Formula; Symmetry; Case; Functional; Remark; Result; measured
scandium gallium aluminum nitride ScGaAlN3; No. 186; -; DSH; -; "calculated maximum gap around the Fermi energy 4.612 eV; calculated highest occupied to lowest unoccupied eigenvalue gap 4.612 eV"; -
manganese indium tantalum oxide Mn2InTaO6; No. 146; -; TM; -; "calculated maximum gap around the Fermi energy 1.445 eV; calculated highest occupied to lowest unoccupied eigenvalue gap 1.445 eV"; -
Bi2Cl2STe; No. 156; Br substitutional on Cl (site 1 of 2), 1/8 substitution; DFT (r2SCAN); -; "calculated maximum gap around the Fermi energy 1.221 eV; calculated highest occupied to lowest unoccupied eigenvalue gap 1.221 eV"; -
iron dititanate (FeTi2O5); No. 2; F substitutional on O (next to 2 Fe and 2 Ti), 1/20 substitution; AM05; doubtful: the moment doesn't fit the electron count, so bands are partly filled on this k-mesh; "calculated maximum gap around the Fermi energy 0.631 eV; calculated highest occupied to lowest unoccupied eigenvalue gap 0.000 eV"; -
indium gallium arsenide InGa5As6; No. 115; neutral Ga vacancy (site 2 of 3), 24-atom host supercell; hybrid DFT (HSE06); -; "calculated maximum gap around the Fermi energy 0.743 eV; calculated highest occupied to lowest unoccupied eigenvalue gap 0.000 eV"; -
cesium silver gold selenide CsAgAu2Se2; No. 12; neutral Ag vacancy, 36-atom host supercell; hybrid DFT (HSE06); doubtful: the moment doesn't fit the electron count, so bands are partly filled on this k-mesh; "calculated maximum gap around the Fermi energy 2.183 eV; calculated highest occupied to lowest unoccupied eigenvalue gap 0.000 eV; net spin magnetic moment per cell 0.750 μB; highest spin moment of any atom 0.156 μB"; -
Cd2Pb2S3Te; No. 6; -; hybrid DFT (HSE06); -; "calculated maximum gap around the Fermi energy 1.638 eV; calculated highest occupied to lowest unoccupied eigenvalue gap 1.638 eV"; -
AsGa6Sb5; No. 146; -; HSEsol; -; "calculated maximum gap around the Fermi energy 0.426 eV; calculated highest occupied to lowest unoccupied eigenvalue gap 0.426 eV"; -
strontium orthostannate (Sr2SnO4); No. 138; Bi substitutional on Sn, 1/4 substitution; DD-RSH-CAM; -; "calculated maximum gap around the Fermi energy 1.861 eV; calculated highest occupied to lowest unoccupied eigenvalue gap 0.000 eV"; undoped Sr2SnO4 (Cmce): optical gap = 4.6 eV (roughly, at an unstated temperature, by optical absorption)
rubidium potassium thallium chloride RbKTl2Cl4; No. 10; neutral K on the Rb site, 32-atom host supercell; hybrid DFT (HSE06); -; "calculated maximum gap around the Fermi energy 4.607 eV; calculated highest occupied to lowest unoccupied eigenvalue gap 4.607 eV"; -
perovskite lanthanum yttrium oxide; -; Lu substitutional on La, 12.5% Lu substitution; DFT (r2SCAN); -; "calculated maximum gap around the Fermi energy 5.007 eV; calculated highest occupied to lowest unoccupied eigenvalue gap 5.007 eV"; -
monoclinic InVO4; C2/m; S substituting for O (site 1 of 5), 1 in 32; hybrid DFT (HSE06); -; "calculated maximum gap around the Fermi energy 4.454 eV; calculated highest occupied to lowest unoccupied eigenvalue gap 4.454 eV"; -
CdCu2S2SiTe2; No. 42; -; HLE16; -; "calculated maximum gap around the Fermi energy 1.079 eV; calculated highest occupied to lowest unoccupied eigenvalue gap 1.079 eV"; -
lutetium bismuth oxide LuBiO3; No. 62; Sb substitutional on Bi, 25% Sb substitution; HSE12; -; "calculated maximum gap around the Fermi energy 4.239 eV; calculated highest occupied to lowest unoccupied eigenvalue gap 4.239 eV"; -
cristobalite-type germanium dioxide; No. 92; P substitutional on O, 1/16 substitution; hybrid DFT (HSE06); -; "calculated maximum gap around the Fermi energy 2.729 eV; calculated highest occupied to lowest unoccupied eigenvalue gap 2.729 eV; net spin magnetic moment per cell 1 μB; highest spin moment of any atom 0.489 μB"; undoped GeO2 (rutile, P42/mnm): optical gap = 5.35 eV (direct-allowed transition)
ClCuIn2Se3; No. 1; Pb substitutional on In (site 1 of 2), 1/10 substitution; r2SCAN-L; -; "calculated maximum gap around the Fermi energy 0.860 eV; calculated highest occupied to lowest unoccupied eigenvalue gap 0.000 eV"; -
Cd2Zn2S3Se; P2; -; hybrid DFT (HSE06); -; "calculated maximum gap around the Fermi energy 2.322 eV; calculated highest occupied to lowest unoccupied eigenvalue gap 2.322 eV"; -
Ag2InGaSe2Te2; C2; Bi substituting for Se, 1 in 8; r2SCAN+rVV10; -; "calculated maximum gap around the Fermi energy 0.230 eV; calculated highest occupied to lowest unoccupied eigenvalue gap 0.230 eV"; -
indium gallium aluminum phosphide In4Ga2AlP7; No. 8; neutral In self-interstitial, 42-atom host supercell; hybrid DFT (HSE06); -; "calculated maximum gap around the Fermi energy 0.880 eV; calculated highest occupied to lowest unoccupied eigenvalue gap 0.000 eV"; -
Pb6SSe2Te3; No. 156; In substitutional on Pb (site 1 of 6), 1/18 substitution; hybrid DFT (HSE06); -; "calculated maximum gap around the Fermi energy 0.287 eV; calculated highest occupied to lowest unoccupied eigenvalue gap 0.225 eV; net spin magnetic moment per cell 1 μB; highest spin moment of any atom 0.268 μB"; -
rubidium thallium iodide RbTl3I4; No. 65; neutral Rb vacancy, 32-atom host supercell; r2SCAN+rVV10; -; "calculated maximum gap around the Fermi energy 2.724 eV; calculated highest occupied to lowest unoccupied eigenvalue gap 0.000 eV"; -
chalcopyrite silver aluminum selenide; -; Pb substitutional on Ag, 1/10 substitution; hybrid DFT (HSE06); -; "calculated maximum gap around the Fermi energy 2.250 eV; calculated highest occupied to lowest unoccupied eigenvalue gap 0.000 eV"; undoped AgAlSe2 (I-42d): band gap = 2.7 eV (powder, diffuse reflectance)
indium aluminum phosphide In6AlP7; No. 8; neutral P vacancy (site 4 of 4), 28-atom host supercell; hybrid DFT (HSE06); doubtful: the moment doesn't fit the electron count, so bands are partly filled on this k-mesh; "calculated maximum gap around the Fermi energy 0.683 eV; calculated highest occupied to lowest unoccupied eigenvalue gap 0.000 eV; net spin magnetic moment per cell 0.750 μB; highest spin moment of any atom 0.067 μB"; -
Al2As6BGa3; No. 156; -; hybrid DFT (HSE06); -; "calculated maximum gap around the Fermi energy 0.794 eV; calculated highest occupied to lowest unoccupied eigenvalue gap 0.794 eV"; -